When Mo2B (I4/m) (spin-orbit: if heavy) is calculated with linear response in r²SCAN, the λ_ep is 0.74. We ran linear response in r²SCAN on Y2PaRu2 (Immm) and found that its λ_ep is 0.96. When Ti3P2Se (P6_3/mmc, #194) is calculated with linear response in r²SCAN, the λ_ep is 0.30. We ran linear response in r²SCAN on CaGe3 (I4/mmm, #139) and found that its λ_ep is 0.98. As measured, it has an electron–phonon coupling constant of 0.72 (by McMillan's formula, McMillan formula).